Computed values

HoCsS2 (R-3m) by r2SCAN meta-GGA (remark: not the ground state; doubtful: the cell isn't fully relaxed) -> average volume per atom 28.9 A^3/atom
NbZr2HfN4 (R3m) by MACE-MPA-0 (machine-learned potential) -> average volume per atom 11.8 A^3/atom
Zn3Ru (Pmmm) by DFT (PBEsol) -> average volume per atom 13.5 A^3/atom; vs measured: Zn3Ru (I4/mmm): volume 13.80 Å³/atom (293 K, diffraction)
FeSc2BaO6 (R-3) by DFT (PBEsol) -> average volume per atom 13.0 A^3/atom
MoCs2Se4 (Pnma) by r2SCAN+rVV10 -> average volume per atom 35.8 A^3/atom
AlNiW (Cmmm) by r2SCAN meta-GGA -> average volume per atom 13.5 A^3/atom
Sr2Si3O8 (P21/c) by r2SCAN meta-GGA -> average volume per atom 14.2 A^3/atom
Ga2Sr3O6 (R-3) by r2SCAN meta-GGA -> average volume per atom 16.2 A^3/atom